DFT results

PBEsol, harmonic, at constant volume gives Fe₄Pt₂Y (P4₂/mnm, tetragonal) a constant-volume heat capacity at 298 K (PBEsol, harmonic approximation) of 165.2 J/(mol K). DFT (PBEsol) gives CdSe₂TeZn₂ (P3m1, trigonal) a S(298.15 K) of 242.28 J/(mol K). DFT (PBEsol) predicts that ordered NaBr₀.₅Cl₀.₅ (P4/mmm, tetragonal) has an orientation-averaged linear thermal expansion coefficient α_L(300 K) of 39.78 10⁻⁶/K, a macroscopic Grüneisen parameter at 300 K of 1.724, a C_p at 300 K of 51.22 J/(mol K) and a S(298.15 K) of 79.70 J/(mol K). PET-OMAD-S (machine-learned potential) gives ordered K₂Te₀.₅Se₀.₅ (P4/mmm, tetragonal) an orientation-averaged linear thermal expansion coefficient α_L(300 K) of 31.07 10⁻⁶/K, a macroscopic Grüneisen parameter at 300 K of 1.398, a C_p at 300 K of 76.35 J/(mol K) and a S(298.15 K) of 140.19 J/(mol K). PBEsol, harmonic predicts that NdInS2 (Fd-3m) has an edge ratio ν_high/ν_low of the lowest-frequency vibrational band gap calculated with PBEsol (1 if no gap opens) of 1, a ZPE (PBEsol) of 24.6 meV atom⁻¹ and a S_vib (298 K, PBEsol) of 163.6 J/(mol K). PBEsol, harmonic gives DyIrSi₃ (I4mm, tetragonal) a S_vib (298 K, PBEsol) of 147.0 J/(mol K), a PBEsol frequency of the softest cell-doubling mode (negative values denote imaginary modes) of 75 cm^-1, a highest Γ-point phonon frequency without LO-TO splitting (PBEsol) of 430 cm^-1, an average phonon frequency (PBEsol) of 223 cm^-1, a ZPE (PBEsol) of 41.6 meV atom⁻¹ and an edge ratio ν_high/ν_low of the lowest-frequency vibrational band gap calculated with PBEsol (1 if no gap opens) of 1.11. DFT (PBE) predicts that ordered AlSb₀.₂₅P₀.₇₅ (P4̄3m, cubic) has an orientation-averaged linear thermal expansion coefficient α_L(300 K) of 4.173 10⁻⁶/K, a macroscopic Grüneisen parameter at 300 K of 0.578, a C_p at 300 K of 43.00 J/(mol K) and a S(298.15 K) of 48.82 J/(mol K). Experimentally, C (graphite, P63/mmc) has a standard entropy of 5.694 J/(mol K) (298 K). PET-OMAD-S (machine-learned potential) gives lonsdaleite (C) (P6₃/mmc, hexagonal) a S(298.15 K) of 2.586 J/(mol K). PBEsol, harmonic, at constant volume gives HfRhSb (P63mc) (element: Sb) a constant-volume heat capacity at 298 K (PBEsol, harmonic approximation) of 71.7 J/(mol K). a learned potential, harmonic, on a structure that the potential relaxed and DFT didn't predicts that Ag₃Mo₂Tc₃Zn₄ (P4/mmm, tetragonal) has a first phononic band gap edge ratio from a machine-learned interatomic potential (upper/lower, 1 when there is no gap) of 1, a zero-point energy from a machine-learned potential of 28.0 meV atom⁻¹ and a harmonic lattice entropy at 298 K from ML force field phonons of 430 J/(mol K). PET-OMat, quasi-harmonic to first order, at constant pressure (on a structure that the potential relaxed and DFT didn't) gives PaRe₂ (I4₁/amd, tetragonal) a molar heat capacity C_p at 300 K using a machine-learning force field of 73.2 J/(mol K). r2SCAN, harmonic predicts that NbO2F (P3m1) has a ratio of upper to lower edge energy of the lowest-energy phonon gap with the r2SCAN meta-GGA (taken as 1 if gapless) of 1, a zero-point energy (ZPE) calculated with r2SCAN of 63.6 meV atom⁻¹, a S_vib(298 K, r2SCAN) of 85.2 J/(mol K) and a harmonic heat capacity at 298 K by r2SCAN of 78.0 J/(mol K). As measured, O2Si (P42/mnm) has a linear thermal expansion coefficient of 8 10⁻⁶/K (stishovite, along a, 291 to 773 K), a linear thermal expansion coefficient of 4.1 10⁻⁶/K (stishovite, along c, 298 to 673 K), a Grüneisen parameter of 1.2 (stishovite) and a heat capacity of 42.2 J/(mol K) (stishovite, 298 K, assessed from experimental data). PET-OMAD-S (machine-learned potential) gives rutile-type O₂Si a softest optical mode frequency at q = 0 (negative if unstable) of 189.9 cm^-1, an orientation-averaged linear thermal expansion coefficient α_L(300 K) of 4.449 10⁻⁶/K, an α_⊥c(300 K) of 6.115 10⁻⁶/K, a c-axis coefficient of thermal expansion (CTE) at 300 K of 1.118 10⁻⁶/K, a macroscopic Grüneisen parameter at 300 K of 1.226 and a C_p at 300 K of 42.84 J/(mol K). DFT (PBEsol) predicts that AuGa2 (Fm-3m) has an orientation-averaged linear thermal expansion coefficient α_L(300 K) of 15.14 10⁻⁶/K, a macroscopic Grüneisen parameter at 300 K of 1.885, a C_p at 300 K of 75.00 J/(mol K) and a S(298.15 K) of 125.46 J/(mol K). r2SCAN, harmonic, at constant volume gives B₂MoNi (Pnma, orthorhombic) (element: Ni) a harmonic heat capacity at 298 K by r2SCAN of 72.0 J/(mol K). Experiment gives FeLiO2 (Fm-3m) a standard entropy of 75.36 J/(mol K) (298 K, adiabatic calorimetry). PBEsol, harmonic gives gamma-FeLiO₂ an edge ratio ν_high/ν_low of the lowest-frequency vibrational band gap calculated with PBEsol (1 if no gap opens) of 1, a ZPE (PBEsol) of 61.1 meV atom⁻¹ and a S_vib (298 K, PBEsol) of 77.2 J/(mol K). PBEsol, harmonic gives LiErS2 (P63mc) an edge ratio ν_high/ν_low of the lowest-frequency vibrational band gap calculated with PBEsol (1 if no gap opens) of 1.04, a ZPE (PBEsol) of 36.7 meV atom⁻¹ and a S_vib (298 K, PBEsol) of 119.2 J/(mol K). Experimentally, AlSb (F-43m) has a Grüneisen parameter of 0.6 (high-temperature value, thermal expansion) and a heat capacity of 46.4 J/(mol K) (298 K). Experimentally, AlSb (sphalerite, F-43m) has a linear thermal expansion coefficient of 4.9 10⁻⁶/K. Experimentally, AlSb (zincblende, F-43m) has a linear thermal expansion coefficient of 3.7 10⁻⁶/K (300 K). PET-OMAD-S (machine-learned potential) predicts that wurtzite AlSb (P63mc) has a softest optical mode frequency at q = 0 (negative if unstable) of 47.70 cm^-1, an orientation-averaged linear thermal expansion coefficient α_L(300 K) of 0.906 10⁻⁶/K, an α_⊥c(300 K) of 1.423 10⁻⁶/K, a c-axis coefficient of thermal expansion (CTE) at 300 K of -0.126 10⁻⁶/K, a macroscopic Grüneisen parameter at 300 K of 0.110 and a C_p at 300 K of 45.62 J/(mol K). PET-OMAD-S (machine-learned potential) gives CHfNTa (P4/mmm, tetragonal) a softest optical mode frequency at q = 0 (negative if unstable) of 131.5 cm^-1, an orientation-averaged linear thermal expansion coefficient α_L(300 K) of 6.172 10⁻⁶/K, an α_⊥c(300 K) of 6.876 10⁻⁶/K, a c-axis coefficient of thermal expansion (CTE) at 300 K of 4.763 10⁻⁶/K, a macroscopic Grüneisen parameter at 300 K of 1.786 and a C_p at 300 K of 76.68 J/(mol K). a learned potential, harmonic, at constant volume, on a structure that the potential relaxed and DFT didn't predicts that H₄Li₂Mg (I4/mmm, tetragonal) has a MLIP harmonic C_V(298 K) of 89.6 J/(mol K). PET-OMat, anharmonic (SCPH), at 300 K (on a structure that the potential relaxed and DFT didn't) gives AgBa₂Sb (Fm3̄m, cubic) (temperature: 300) a SCPH atomic volume at 300 K using a machine learning interatomic potential of 37.61 Å³ per atom and a SCPH vibrational entropy S_vib at 300 K (MLIP) of 220.8 J/(mol K). Measurements on Ba (Im-3m) find a linear thermal expansion coefficient of 20.6 10⁻⁶/K (298 K, CRC Handbook value), a Grüneisen parameter of 0.86 (bcc), a heat capacity of 28.2 J/(mol K) (298 K) and a standard entropy of 63.2 J/(mol K) (298 K). DFT (PBEsol) gives bcc Ba an orientation-averaged linear thermal expansion coefficient α_L(300 K) of 19.52 10⁻⁶/K, a macroscopic Grüneisen parameter at 300 K of 0.737, a C_p at 300 K of 26.05 J/(mol K) and a S(298.15 K) of 62.63 J/(mol K). harmonic phonons (r2SCAN+U, with PBEsol+U's Born charges) predicts that F₇Fe₄HO (P1, triclinic) has a r2SCAN+U top-to-bottom frequency ratio of the first phonon gap (1 if gapless) of 1.02, a zero-point vibrational energy (ZPVE) calculated with r2SCAN+U of 70.6 meV atom⁻¹, a r2SCAN+U vibrational entropy S_vib at 298 K of 286 J/(mol K) and a phonon heat capacity at 298 K in the harmonic approximation (r2SCAN+U) of 263 J/(mol K). As measured, MgO (Fm-3m) has a linear thermal expansion coefficient of 13.5 10⁻⁶/K (average), a Grüneisen parameter of 1.55 (thermodynamic, from αK_T/ρC_V), a heat capacity of 37.8 J/(mol K) (periclase, 300 K) and a standard entropy of 6.4 cal/(mol K) (298 K, low-temperature heat capacity). DFT (PBEsol) predicts that B1 MgO has an orientation-averaged linear thermal expansion coefficient α_L(300 K) of 10.73 10⁻⁶/K, a macroscopic Grüneisen parameter at 300 K of 1.571, a C_p at 300 K of 37.68 J/(mol K) and a S(298.15 K) of 27.38 J/(mol K). PBEsol, harmonic gives Hg3Te2I2 (C2) an edge ratio ν_high/ν_low of the lowest-frequency vibrational band gap calculated with PBEsol (1 if no gap opens) of 1.1, a ZPE (PBEsol) of 13.6 meV atom⁻¹ and a S_vib (298 K, PBEsol) of 407.4 J/(mol K). PET-OMAD-S (machine-learned potential) predicts that InB2N3 (P3m1) has a softest optical mode frequency at q = 0 (negative if unstable) of 149.3 cm^-1, an orientation-averaged linear thermal expansion coefficient α_L(300 K) of 5.799 10⁻⁶/K, an α_⊥c(300 K) of 8.316 10⁻⁶/K, a c-axis coefficient of thermal expansion (CTE) at 300 K of 0.764 10⁻⁶/K, a macroscopic Grüneisen parameter at 300 K of 1.358 and a C_p at 300 K of 87.48 J/(mol K). PBEsol, quasi-harmonic to first order, at constant pressure predicts that half-Heusler TaFeSb (F-43m) has an isobaric heat capacity C_p at 300 K (PBEsol) of 69.6 J/(mol K). PBEsol, harmonic gives K2LaS4Cl (I-42d) a ZPE (PBEsol) of 30.3 meV atom⁻¹, a S_vib (298 K, PBEsol) of 293.6 J/(mol K) and a constant-volume heat capacity at 298 K (PBEsol, harmonic approximation) of 186.4 J/(mol K). PET-OMAD, quasi-harmonic to first order, at constant pressure (on a structure that the potential relaxed and DFT didn't) gives Mg₃O₆Te (R3̄, rhombohedral) a molar heat capacity C_p at 300 K using a machine-learning force field of 190 J/(mol K). PBEsol, harmonic gives H₂LiPt (P4/mmm, tetragonal) (element: H) an edge ratio ν_high/ν_low of the lowest-frequency vibrational band gap calculated with PBEsol (1 if no gap opens) of 1.44, a ZPE (PBEsol) of 102.3 meV atom⁻¹, a S_vib (298 K, PBEsol) of 73.2 J/(mol K), a H-projected mean phonon frequency from PBEsol of 904 cm^-1, a mean force constant of H (PBEsol) of 65 N/m and a single-axis r.m.s. vibration amplitude of hydrogen at 0 K calculated with the PBEsol functional of 0.1606 angstrom. PBEsol, harmonic predicts that AsOTbZn (P4/nmm, tetragonal) has a PBEsol ω_upper/ω_lower of the first phonon gap (1 if gapless) of 1.37, a ZPE (PBEsol) of 38.8 meV atom⁻¹, a S_vib (298 K, PBEsol) of 126.8 J/(mol K) and a constant-volume heat capacity at 298 K (PBEsol, harmonic approximation) of 89.6 J/(mol K). PET-OMAD-S (machine-learned potential) predicts that KSe₂Y (R3̄m, rhombohedral) has a softest optical mode frequency at q = 0 (negative if unstable) of 97.75 cm^-1, an orientation-averaged linear thermal expansion coefficient α_L(300 K) of 17.06 10⁻⁶/K, an α_⊥c(300 K) of 22.38 10⁻⁶/K, a c-axis coefficient of thermal expansion (CTE) at 300 K of 6.435 10⁻⁶/K, a macroscopic Grüneisen parameter at 300 K of 1.405 and a C_p at 300 K of 98.60 J/(mol K).